First-principles data

With BLYP, we obtain for cubic perovskite KNbO₃ an a-axis length of 4.061 Å. When it is measured, a = 4.007 Å (perovskite, single lattice constant given, cubic cell implied).

Calculations on wolframite NiWO₄ with revPBE+D3 (remark: D3 may have made this false) yield an a-axis length of 4.579 Å, a b lattice parameter of 5.693 Å, a lattice parameter c of 4.931 Å and a β of 89.83 deg. Experimentally, it has a = 4.6, b = 5.666, c = 4.912 Å (powder X-ray diffraction, on the paper's own axes).

Calculations on Tl₄SSe (space group C2/m) ((010) plane strained biaxially by -0.8%) with r2SCAN+rVV10 yield an a-axis length of 13.55 Å, a b lattice parameter of 4.344 Å, a lattice parameter c of 7.413 Å, a ρ_calc of 8.441 g cm⁻³, an average nearest-neighbor distance of 2.930 Å and a smallest first-neighbour distance of sulfur of 2.892 Å.

Calculations on Hf3ZrIn2C2 (space group P3m1) with r2SCAN yield an a-axis length of 3.326 Å, a lattice parameter c of 14.86 Å, a ρ_calc of 10.27 g cm⁻³ and an average nearest-neighbor distance of 2.489 Å.

With PBEsol, we obtain for AuSn₂Sb (space group R3m) an a-axis length of 4.143 Å and a lattice parameter c of 20.70 Å.

With HSE06+D3, we obtain for C₁₆H₁₁N₃ (space group P1̄) an a-axis length of 8.490 Å, a b lattice parameter of 8.691 Å, a lattice parameter c of 8.940 Å, a ρ_calc of 1.386 g cm⁻³, an average nearest-neighbor distance of 1.159 Å and a smallest first-neighbour distance of hydrogen of 1.079 Å.

With HSE06, we obtain for the F_{O} defect (site 1 of 7) in Al₂Ti₂GeO₉ (space group C2/m) (1 of 18 replaced) an a-axis length of 14.88 Å, a b lattice parameter of 5.675 Å, a lattice parameter c of 7.417 Å, a mean distance between the dopant and its 3 nearest neighbours of 2.124 Å and a ΔV/V (per-atom volumes) of 2.994 %.

With r2SCAN, we obtain for the Ni_{Ir} defect in Ba₂Ir₂BSn₂ (space group C2/m) (1 of 8 replaced) an a-axis length of 12.58 Å, a b lattice parameter of 4.620 Å, a lattice parameter c of 8.137 Å, a d_avg (doped site to nearest atom) of 1.859 Å and a ΔV/V (per-atom volumes) of -0.389 %.